Formula	Symmetry	System	Functional	Remark	Result	lab value
LaNiO3	R-3c	j: 0.3, double counting: fixed, kelvin: 600	PBEsol+DMFT at 600 K with J = 0.3 eV and a fixed double counting	-	proportion of states on the magnetic ions at the poorer edge of the DMFT band gap, defined as 0 if the gap is absent or set by a broad band 0.0 %	-
half-Heusler ZrCoAs	-	-	r²SCAN	-	elastic stiffness coefficient c44 82.73 GPa; ν_H 0.269; polycrystalline longitudinal sound velocity 6.085 km/s; shear sound speed (polycrystalline) 3.421 km/s; Debye temperature derived from elastic moduli 447.0 K	-
Zr2HIBr5	Amm2, #38	-	r²SCAN	-	net transport spin polarization along the majority-spin direction 0.0 %; lowest Drude plasma frequency in any crystal direction 0.08 eV; maximum plasma frequency (r2SCAN) 3.20 eV; resistivity scaling figure of merit ρ_0 × λ 80.4 10⁻¹⁶ Ω m²; (ρλ)_min (best transport axis) 26.9 10⁻¹⁶ Ω m²; rms group velocity of electrons at the Fermi energy 5.60 10⁵ m/s	-
PuS	R-3m	-	r²SCAN	-	crystal density 10.34 g/cm3; energy of cohesion 5.28 eV atom⁻¹; DOS(E_F) 0.448 per eV per atom	PuS (face-centered cubic, Fm-3m): density 10.6 g/cm³
Na3AgS2	Ibam, #72	-0.5% (001) biaxial strain	GGA-PBEsol	-	lowest zone-centre optic mode frequency (negative when imaginary) 21.30 cm-1; direction-averaged optical dielectric constant 4.183; mean long-wavelength refractive index 2.045	-
PtC6Bi2	R-3m	-	r²SCAN+rVV10	-	volume 16.5 A^3/atom	-
chalcopyrite-type ZnGeP2	-	-	r²SCAN+rVV10	-	enthalpy of formation -0.28 eV atom⁻¹	formation enthalpy -0.251 eV/atom
ordered Zr0.5Ti0.5O2	I41/amd, #141	NM calculation	r²SCAN	-	enthalpy of formation -3.45 eV atom⁻¹	ZrTiO4 (orthorhombic alpha-PbO2 type, disordered, Pbcn): formation enthalpy -2015 kJ/mol (powder, 298 K, oxide-melt solution calorimetry with tabulated oxide enthalpies)
ScZr2N3	I4/mmm, #139	-	r²SCAN	-	crystal density 6.31 g/cm3; energy of cohesion 7.01 eV atom⁻¹; DOS(E_F) 0.24 per eV per atom	-
PdPtS2	Pmmm, #47	-	r²SCAN	-	crystal density 8.08 g/cm3; energy relative to competing phases 3 meV atom⁻¹; energy of cohesion 4.43 eV atom⁻¹	-
KIr2Ge2	I4/mmm	wavelength: 633, thickness: 10	r²SCAN, for the best-conducting or the mean polarisation	above a zero of ε1 at 1.38 eV that is too damped to count	lowest plasmon energy (best-conducting or mean polarization) 13.80 eV	-
TaRhAl2	P4/mmm, #123	-	PET-OMat-S (machine-learned potential)	-	lowest zone-centre optic mode frequency (negative when imaginary) 82.13 cm-1	-